Calculated properties

[r2SCAN+rVV10] ReCl4 (space group #65): maximum local magnetic moment = 0.97 μ_B, magnetisation μ_0M = 0.00 T
[r2SCAN+U] CoHf(BO3)2 (space group #148): maximum local magnetic moment = 2.66 μ_B, magnetisation μ_0M = 0.00 T, min(E_non-FM) − E_FM = -1 meV per magnetic atom
[r2SCAN+rVV10] VTcBr2Cl4 (space group #5): maximum local magnetic moment = 2.05 μ_B, magnetisation μ_0M = 0.00 T, min(E_non-FM) − E_FM = -127 meV per magnetic atom
[r²SCAN] Mn4CuZnAl2 (space group #123): maximum local magnetic moment = 3.61 μ_B, magnetisation μ_0M = 0.00 T, absolute spin polarisation at the Fermi level = 0.0 %, min(E_non-FM) − E_FM = -5 meV per magnetic atom
[r²SCAN] KNi2S2 (space group #139) (remark: the magnetic order is undecided): maximum local magnetic moment = 1.10 μ_B, magnetisation μ_0M = 0.36 T, absolute spin polarisation at the Fermi level = 39 %, min(E_non-FM) − E_FM = 1 meV per magnetic atom
[r²SCAN] CuNi2O3 (space group Cmcm): maximum local magnetic moment = 1.54 μ_B, magnetisation μ_0M = 0.00 T, min(E_non-FM) − E_FM = -48 meV per magnetic atom
[r²SCAN] K2MnS2 (space group P42/mcm): maximum local magnetic moment = 4.06 μ_B, magnetisation μ_0M = 0.00 T, min(E_non-FM) − E_FM = -186 meV per magnetic atom; vs lab value: K2MnS2 (orthorhombic K2MnS2 type, Ibam): ordered moment 2.279 μB (single crystal, for Mn, 4 K, single-crystal neutron diffraction)
[GGA-PBE] NiPtF6 (space group #148): maximum local magnetic moment = 1.61 μ_B, magnetisation μ_0M = 0.23 T, min(E_non-FM) − E_FM = 4 meV per magnetic atom; vs lab value: saturation moment per atom 0.136 μB (LiSbF6 type, 4.2 K, magnetization vs 1/H)
[r2SCAN+rVV10] GaCrSe2 (space group #166) (remark: the magnetic order is undecided): maximum local magnetic moment = 3.22 μ_B, magnetisation μ_0M = 0.00 T, absolute spin polarisation at the Fermi level = 0.0 %, min(E_non-FM) − E_FM = -2 meV per magnetic atom
[r2SCAN+U] Sr2NiCrO5 (space group #46): maximum local magnetic moment = 1.69 μ_B, magnetisation μ_0M = 0.00 T, min(E_non-FM) − E_FM = -40 meV per magnetic atom
[r²SCAN] YCo3OsB4 (space group #7): maximum local magnetic moment = 0.87 μ_B, magnetisation μ_0M = 0.23 T, absolute spin polarisation at the Fermi level = 40 %, min(E_non-FM) − E_FM = 8 meV per magnetic atom
[r²SCAN] V2AlB6 (space group R-3m): maximum local magnetic moment = 0.85 μ_B, magnetisation μ_0M = 0.00 T, absolute spin polarisation at the Fermi level = 0.0 %, min(E_non-FM) − E_FM = -49 meV per magnetic atom
[r2SCAN+U] Li4MnFe3O8 (space group #2): maximum local magnetic moment = 3.96 μ_B, magnetisation μ_0M = 0.00 T, min(E_non-FM) − E_FM = -40 meV per magnetic atom
[r²SCAN] Cr2SiB2 (space group #194): maximum local magnetic moment = 1.39 μ_B, magnetisation μ_0M = 0.00 T, absolute spin polarisation at the Fermi level = 0.0 %, min(E_non-FM) − E_FM = -79 meV per magnetic atom
[r²SCAN] Li10CuO4(O2)2 (space group #81): maximum local magnetic moment = 0.54 μ_B, magnetisation μ_0M = 0.00 T, min(E_non-FM) − E_FM = -82 meV per magnetic atom
[r²SCAN] K3CrMn2P3 (space group #12): maximum local magnetic moment = 3.86 μ_B, magnetisation μ_0M = 0.00 T, absolute spin polarisation at the Fermi level = 0.0 %, min(E_non-FM) − E_FM = -349 meV per magnetic atom
[r²SCAN] Hf3Ni2Ir3B2 (space group Pbam): maximum local magnetic moment = 0.37 μ_B, magnetisation μ_0M = 0.10 T, absolute spin polarisation at the Fermi level = 19 %, min(E_non-FM) − E_FM = 8 meV per magnetic atom
[GGA-PBE] KFeO3 (space group #227): maximum local magnetic moment = 2.07 μ_B, magnetisation μ_0M = 0.56 T, absolute spin polarisation at the Fermi level = 100 %, min(E_non-FM) − E_FM = 14 meV per magnetic atom
[r2SCAN+U+rVV10] TiBr2F (space group #71): maximum local magnetic moment = 0.67 μ_B, magnetisation μ_0M = 0.00 T, min(E_non-FM) − E_FM = -6 meV per magnetic atom
[r2SCAN+rVV10] La3Sn (space group #223): maximum local magnetic moment = 0.20 μ_B, magnetisation μ_0M = 0.10 T, absolute spin polarisation at the Fermi level = 6 %, min(E_non-FM) − E_FM = 10 meV per magnetic atom
[r2SCAN+U] Gd2NiCoO6 (space group R-3) (remark: the magnetic order is undecided): maximum local magnetic moment = 6.86 μ_B, magnetisation μ_0M = 1.84 T, min(E_non-FM) − E_FM = 1 meV per magnetic atom
[r²SCAN] RbFeCrSe2 (space group #119) (remark: the magnetic order is undecided): maximum local magnetic moment = 3.53 μ_B, magnetisation μ_0M = 0.10 T, min(E_non-FM) − E_FM = -427 meV per magnetic atom
[r²SCAN] Na2AgInF7 (space group #74): maximum local magnetic moment = 0.48 μ_B, magnetisation μ_0M = 0.00 T, min(E_non-FM) − E_FM = -82 meV per magnetic atom
[r²SCAN] NiFeN (space group #123): maximum local magnetic moment = 2.65 μ_B, magnetisation μ_0M = 1.15 T, absolute spin polarisation at the Fermi level = 24 %
[GGA-PBE] LiRuF6 (space group #148): maximum local magnetic moment = 1.55 μ_B, magnetisation μ_0M = 0.00 T, min(E_non-FM) − E_FM = -6 meV per magnetic atom
[r²SCAN] Rb2UF6 (space group #63) (remark: the magnetic order is undecided): maximum local magnetic moment = 1.66 μ_B, magnetisation μ_0M = 0.15 T
[r2SCAN+U] Ba2LuUO6 (space group #225): maximum local magnetic moment = 0.89 μ_B, magnetisation μ_0M = 0.00 T, min(E_non-FM) − E_FM = -1 meV per magnetic atom
[r2SCAN+U+rVV10] alpha-MoCl3: maximum local magnetic moment = 2.13 μ_B, magnetisation μ_0M = 0.00 T, min(E_non-FM) − E_FM = -14 meV per magnetic atom
[r2SCAN+rVV10] UMnSbN (space group #129): maximum local magnetic moment = 3.81 μ_B, magnetisation μ_0M = 0.00 T, absolute spin polarisation at the Fermi level = 0.0 %, min(E_non-FM) − E_FM = -56 meV per magnetic atom
[r2SCAN+rVV10] brucite-type Mn(OH)2: maximum local magnetic moment = 4.25 μ_B, magnetisation μ_0M = 0.00 T, min(E_non-FM) − E_FM = -8 meV per magnetic atom; vs lab value: ordered moment 4.95 μB (powder, for Mn, low-temperature magnetic structure determination)
[r2SCAN+U] BeFeCl5 (space group #15): maximum local magnetic moment = 4.04 μ_B, magnetisation μ_0M = 0.00 T, min(E_non-FM) − E_FM = -48 meV per magnetic atom
[r2SCAN+rVV10] CrB2O3F2 (space group Cmc21): maximum local magnetic moment = 3.08 μ_B, magnetisation μ_0M = 0.00 T, min(E_non-FM) − E_FM = -1 meV per magnetic atom